Calculated properties

B12ReW2 [Cmcm] / time-dependent r2SCAN / main peak position of the TDDFT energy-loss function 26.4 eV
CsS2Sb [C2/c] / r2SCAN / low-frequency dielectric constant 14.3
SiTaW [P3m1] / PET-MAD-S 1.6 (machine-learned potential) / V/N 16.4 Å3/atom
CuGaO2 co-doped with 10^20.45 cm⁻³ Mg and 10^20.5 cm⁻³ Ag and grown at 950 °C with an anion share of 1 and a Cu share of 1 / r2SCAN / log10 of the hole concentration in cm⁻³ 19.93 / log10 concentration at the solubility limit (at./cm³) 21.46 / solute supersaturation Δμ -0.119 eV
GeP2Si [Cm], two-dimensional (2D) nanosheet, 2 layers thick / r2SCAN+D3(BJ)-ATM (remark: doubtful) / energy of cleavage 0.42 J m⁻²
AuBiCs2 [Cmme] / r2SCAN+rVV10 / E_f -0.51 eV/atom
LiSe2Ti [P-3m1], at the lattice parameters of LiTiS2 / r2SCAN / density of states within about 0.2 eV of the Fermi energy 0.468 states/eV per atom / average electron speed at the Fermi level 4.150 10⁵ m/s
BiTbTe3 [R-3m] / r2SCAN+rVV10 / V/N 35.0 Å3/atom
Ba4BiKP2 [C2/c], non-spin-polarized / r2SCAN+rVV10 / bulk elastic modulus 23 GPa
CuLa7 [P-6m2] / r2SCAN / calculated density 6.00 g/cm^3 / crystal binding energy relative to isolated atoms 3.92 eV/atom / density of states at the Fermi level 0.931 per eV per atom
Cu2BeHfTe4 [P-42m] / r2SCAN / low-frequency dielectric constant 8.5
CInTiZr [P-6m2] / PBEsol / E_f -0.73 eV/atom
BIBO (BiBO) / r2SCAN+D3 / calculated band gap 4.36 eV [lab value: band gap = 4.55 eV (single crystal)]
AlBr4Ga [I41/a] / HSE06 / calculated min. direct gap 4.54 eV
beta-strontium carbodiimide / HSE06 / V/N 17.2 Å3/atom [lab value: volume = 17.12 Å³/atom (293 K, diffraction)]
BaMg2FeH8 [P-3m1] / r2SCAN / calculated density 3.37 g/cm^3 / energy relative to competing phases -28 meV per atom / crystal binding energy relative to isolated atoms 2.84 eV/atom